Computed values

## cubic tricobalt tetraoxide
HSE06+D3 results
remark: D3 may have made this false
Co spin magnetic moment m_s: 2.46 μB
measured: ordered moment 3.26 μB (for Co²⁺ on the tetrahedral site, at 4.2 K, by neutron diffraction)

## cobalt(II) carbonate (space group R-3c, No. 167)
r2SCAN+D3 results
remark: D3 may have made this false
Co spin magnetic moment m_s: 2.58 μB

## Co2FeGa (space group Fm-3m, No. 225)
r2SCAN results
Co spin magnetic moment m_s: 1.33 μB

## Co2SiO4 (space group Pnma)
r2SCAN results
Co spin magnetic moment m_s: 2.58 μB
measured: ordered moment 3.9 μB (for Co, 4.2 K, Co1 (4a) site, neutron diffraction)

## BaCoF4 (space group Cmc21, No. 36)
revPBE results
Co spin magnetic moment m_s: 2.53 μB
measured: ordered moment 3.4 μB (for Co, 4.7 K)